Computed values

With PBE0, we obtain for NaCON (space group R-3c) a formation energy per atom of -1.05 eV atom⁻¹.
Calculations on K2Si2O5 (space group Cc) with r2SCAN meta-GGA yield an average volume per atom of 15.3 Å³/atom. As measured, K2Si2O5 (Cc) has a volume of 15.15 Å³/atom (150 K, diffraction).
Calculations on 2H-ZnS (-0.5% uniaxial strain along [0001]) with PBEsol on HSE06 bands + SOC yield a direction-averaged μe at 300 K of 461.3 cm2/V·s, a μe along the stress axis at 300 K of 469.2 cm2/V·s, an average μe perpendicular to the stress direction at T = 300 K of 457.3 cm2/V·s, a hole mobility μh at 300 K (averaged over directions) of 40.41 cm2/V·s, a longitudinal hole mobility μh (along the stress, T = 300 K) of 31.88 cm2/V·s and an average μh normal to the stress axis at 300 K of 44.67 cm2/V·s. Measurements on unstrained ZnS (phase not stated) find a hole mobility of 10 cm²/(V s) (300 K, high-purity). Measurements on unstrained ZnS (zincblende, F-43m) find an electron mobility of 0.014 m²/(V s) (293 K).
Calculations on wurtzite ZnSe (space group P63mc) (at 2 GPa) with DFT (PBE) yield a calculated lowest direct band-gap energy E_dir of 1.332 eV. As measured, ZnSe (P63mc) has a band gap of 2.87 eV (at 15 K, by transmission spectroscopy, on a single crystal).
With a learned potential, quasi-harmonic to first order, on a structure that the potential relaxed and DFT didn't, we obtain for Zr5Ir3N (space group P63/mcm) a mean linear thermal expansivity at 300 K calculated with a machine-learned force field (MLFF) of 7.9 ×10⁻⁶ K⁻¹, a mean αL (ML potential, 300–1000 K) of 8.3 ×10⁻⁶ K⁻¹, a thermodynamic Grüneisen parameter at 300 K computed with a machine-learned interatomic potential of 2.05, an αV KT (300 K, ML potential) of 4.62 MPa/K, an a-axis CTE at 300 K (MLIP) of 5.7 ×10⁻⁶ K⁻¹ and a b-axis CTE at 300 K (ML potential) of 5.7 ×10⁻⁶ K⁻¹.
Calculations on CoGe2 (space group Cmmm) with DFT-LDA yield an electronic density of states near the Fermi level (within about 0.2 eV) of 0.664 states/eV per atom.
With DFT-LDA, we obtain for tetragonal ZrO2 (+3% biaxial strain in the (001) plane, other dimensions held) a calculated lowest direct band-gap energy E_dir of 3.532 eV. When ZrO2 (tetragonal, P42/nmc) is measured, the smallest direct gap is 5.87 eV (film, nanostructure, 5 nm layers in Al2O3 nanolaminate, Al2O3 absorption subtracted, optical transmission and reflection).
Calculations on coesite (SiO2) with r2SCAN meta-GGA yield a magnetic moment of 0.00 μB/atom.
Calculations on VO2 (space group Pca21) (transition: Curie) with r2SCAN+U fit to orders, Monte Carlo yield a Curie temperature from energy mapping of 247 K.
With DFT (PBEsol), we obtain for cubic HgF2 a polycrystalline shear modulus in the Voigt-Reuss-Hill approximation of 16.16 GPa, a Young's modulus (Voigt–Reuss–Hill average) of 46.05 GPa, an elastic stiffness coefficient c11 of 152.5 GPa, an elastic stiffness coefficient c12 of 77.44 GPa and an elastic stiffness coefficient c44 of 8.44 GPa.
With r2SCAN meta-GGA, we obtain for YRh2Si2 (space group I4/mmm) a ρλ along the c-axis of 11.34 10⁻¹⁶ Ω m².
With WC, we obtain for antifluorite Li2O (+1.5% shear strain between [001] and [110]) a minimum optical phonon frequency ω_min at the Γ point (imaginary modes negative) of 419.2 1/cm.
With r2SCAN meta-GGA, we obtain for LiAg2 (space group P6/mmm) an average volume per atom of 17.5 Å³/atom.
Calculations on Na3Fe2N4 (space group Pnma) with r2SCAN meta-GGA yield a formation energy per atom of -0.16 eV atom⁻¹.
Calculations on RhIr3GeSi3 (space group Pm) (no spin) with r2SCAN meta-GGA yield a calculated density of 12.11 g cm⁻³, a cohesive energy of the solid of 6.25 eV atom⁻¹ and an electronic density of states at the Fermi level N(EF) of 0.38 per eV per atom.
With DFT (PBEsol), we obtain for zinc-blende CdSe a Hill-averaged Poisson ratio of 0.365, a vL (polycrystal) of 3.611 km/s, a shear sound speed (polycrystalline) of 1.666 km/s and a θD from elastic constants of 183.5 K. As measured, CdSe (P63mc) has a Poisson's ratio of 0.38 (polycrystal, 295 K, from pulse-echo speeds of sound), a longitudinal speed of sound of 3.86 km/s (single crystal, 300 K, piezoelectrically active mode) and a Debye temperature of 181.7 K (at 0 K). As measured, CdSe (hexagonal, class 6mm, P63mc) has a transverse speed of sound of 1540 m/s, or 1.54 km/s (piezoelectrically stiffened shear mode v4D).
With DFT (PBEsol), we obtain for rock-salt KCl (space group Fm-3m) a calculated Eg of 5.09 eV. In the lab, it shows a band gap of 8.6 eV (rocksalt, 80 K, direct, Γ15(3/2)-Γ1 interband threshold, optical absorption).
Calculations on AuCuIn2 (space group P-3m1) with RPBE yield an electronic density of states near the Fermi level (within about 0.2 eV) of 0.430 states/eV per atom and an average vF of 9.978 10⁵ m/s.
With r2SCAN+U, we obtain for NaMnCl4 (space group P21/c) a largest atomic magnetic moment of 3.79 Bohr magnetons, a magnetization of 0.33 T and a ferromagnetic stabilization energy relative to the lowest competing magnetic order of 2 meV per magnetic atom.
Calculations on CuI (space group R-3m) with r2SCAN+D4, averaged at 300 K yield a direction-averaged hole mass of 0.80 m_e. Experiment gives CuI (F-43m) a hole mass of 1.4 m_e (from emission band temperature shift, exciton-electron collision emission).
With PET-OMat-S (machine-learned potential), we obtain for a neutral Si-on-C antisite defect in CSi3 (space group P-4m2) (32-atom cell, C-rich) a defect formation energy of -0.81 eV.
Calculations on Zr6TcSb2 (space group P-62m) with DFT (PBEsol) yield a magnetic moment of 0.00 μB/atom.
Calculations on α-GeTe (space group R3m) (at 2 GPa) with r2SCAN meta-GGA yield a lattice parameter a of 4.147 Å, a lattice parameter c of 10.62 Å, a calculated density of 6.303 g cm⁻³, a mean nearest-neighbour distance of 2.804 Å, a shortest Ge nearest-neighbour distance of 2.804 Å and a distance from Ge to its farthest first-shell neighbor of 3.173 Å. In the lab, GeTe (R3m) at ambient pressure shows a density of 6.14 g/cm³. In the lab, GeTe (rhombohedral, R3m) at ambient pressure shows a = 4.17, c = 10.71 Å.
Calculations on NiSe2I2Br4 (space group P-1) with r2SCAN+rVV10 yield a calculated density of 4.55 g cm⁻³, an E_compound − E_competing phases of 103 meV/atom and a cohesive energy of the solid of 2.30 eV atom⁻¹.
With r2SCANh, we obtain for Ba2Sr2Ta2O9 (space group P-3m1) a formation energy per atom of -3.26 eV atom⁻¹.
Calculations on Ca2VN3 (space group C2/c) (temperature: 300, grain: 20) with Boltzmann equation in r2SCAN yield a Tr(κL)/3 at 300 K from DFT (r2SCAN) and the Boltzmann transport equation of 3.48 W m-1 K-1, a lattice thermal conductivity along the least conductive direction at 300 K (BTE, r2SCAN) of 3.35 W m-1 K-1, a κph anisotropy ratio (max/min, 300 K, r2SCAN-BTE) of 1.08, a mean relative spectral width of the phonon modes at 300 K from Boltzmann transport theory at the r²SCAN level of 2.2 %, a wave-like tunneling fraction of the lattice thermal conductivity at 300 K from the Boltzmann transport equation with r2SCAN of 17 % and a r2SCAN κph at 300 K for a crystallite size of 20 nm of 2.1 W m-1 K-1.
Calculations on Sr3Al2O5Cl2 (space group I4/mmm) (no spin) with r2SCAN meta-GGA yield a calculated density of 4.38 g cm⁻³ and a cohesive energy of the solid of 5.59 eV atom⁻¹.
Calculations on B1 SrSe with DFT (PBEsol) yield an average volume per atom of 29.8 Å³/atom. As measured, SrSe (Fm-3m) has a volume of 30.23 Å³/atom (diffraction).
Calculations on antifluorite Li2Se (space group Fm-3m) (+1.5% biaxial strain in the (001) plane) with DFT-LDA yield an effective mass of electrons of 0.37 m_e.
With Boltzmann equation in r2SCAN, we obtain for LiGe2As3 (space group Cc) (temperature: 300, grain: 50) a Tr(κL)/3 at 300 K from DFT (r2SCAN) and the Boltzmann transport equation of 8.81 W m-1 K-1, a lattice thermal conductivity along the least conductive direction at 300 K (BTE, r2SCAN) of 7.84 W m-1 K-1, a κph anisotropy ratio (max/min, 300 K, r2SCAN-BTE) of 1.27, a mean relative spectral width of the phonon modes at 300 K from Boltzmann transport theory at the r²SCAN level of 0.9 %, a wave-like tunneling fraction of the lattice thermal conductivity at 300 K from the Boltzmann transport equation with r2SCAN of 1 % and a r2SCAN κph at 300 K for a crystallite size of 50 nm of 3.2 W m-1 K-1.
Calculations on AsP7 (space group Cm) with rev-vdW-DF2 yield a calculated density of 3.09 g cm⁻³ and an E_compound − E_competing phases of 19 meV/atom.
With r2SCAN meta-GGA, we obtain for Cu3Fe(CN)4 (space group Cm) a calculated density of 3.24 g cm⁻³, an E_compound − E_competing phases of 436 meV/atom and a cohesive energy of the solid of 5.09 eV atom⁻¹.